Computed values

Formula  Space group  Functional  Result  experiment
RaCO3  Pnma  r²SCAN  E_form -2.39 eV per atom  -
Ca-La-Sc compound CaLa2Sc  #123  r²SCAN  avg. spin mag. moment per Ca (own + induced) 0.25 Bohr magnetons; avg. spin mag. moment per La (own + induced) 0.16 Bohr magnetons  -
Y5CoZn4  P4/mmm  r²SCAN  logarithmic volume derivative of the magnetic moment 0.94; bulk modulus 66.6 GPa  -
Ti-Rh-Ga compound Ti4RhGa3  #123  r²SCAN  imaginary dielectric function ε_2 (interband only) at 0.5 eV 56; imaginary dielectric function ε_2 (interband only) at 0.75 eV 50; imaginary dielectric function ε_2 (interband only) at 1 eV 39; imaginary dielectric function ε_2 (interband only) at 1.25 eV 34; imaginary dielectric function ε_2 (interband only) at 1.5 eV 31; imaginary dielectric function ε_2 (interband only) at 2 eV 24  -
In-Sn compound InSn3  #139  r²SCAN  E_form 0.17 eV per atom  -
barium cobalt phosphide (BaCo2P2)  #139  r²SCAN  electronic density of states at the Fermi level N(E_F) 0.48 per eV per atom  -
V-Co-Ga compound VCo2Ga3  #123  r²SCAN  imaginary dielectric function ε_2 (interband only) at 0.5 eV 27; imaginary dielectric function ε_2 (interband only) at 0.75 eV 31; imaginary dielectric function ε_2 (interband only) at 1 eV 39; imaginary dielectric function ε_2 (interband only) at 1.25 eV 43; imaginary dielectric function ε_2 (interband only) at 1.5 eV 34; imaginary dielectric function ε_2 (interband only) at 2 eV 24  -
YAuGe  P63mc  vdW-DF-cx  longitudinal sound speed c_l 4.14 km/s; transverse speed of sound 2.21 km/s; Debye temperature (Θ_D) 268 K  Debye temperature 289 K (calorimetric, T^3 term of the low-temperature specific heat)
La2PtCu  P21/m  r²SCAN  Re ε_r at 633 nm wavelength -3.9; imaginary dielectric function ε_2(633 nm) 12  -
zircon-type cerium vanadate  -  GGA-PBE  polycrystalline shear modulus G 40.2 GPa; tensile modulus (isotropic) 106 GPa; ν_iso 0.320; single-crystal elastic constant C11 176 GPa; single-crystal elastic constant C12 21.2 GPa; single-crystal elastic constant C13 64.6 GPa  -
Sr(OH)2·H2O  #26  r²SCAN+rVV10  root-mean-square displacement of Sr along one axis at 0 K 0.042 Å; root-mean-square displacement of O along one axis at 0 K 0.070 Å; root-mean-square displacement of H along one axis at 0 K 0.141 Å  -
Ca-Pt-Al compound Ca3Pt4Al7  #12  r²SCAN  optical absorption per unit volume of a small spherical particle in water between 400 and 700 nm 21 μm²/μm³; optical absorption per unit volume of a small spherical particle in water between 700 and 1350 nm 4.0 μm²/μm³  -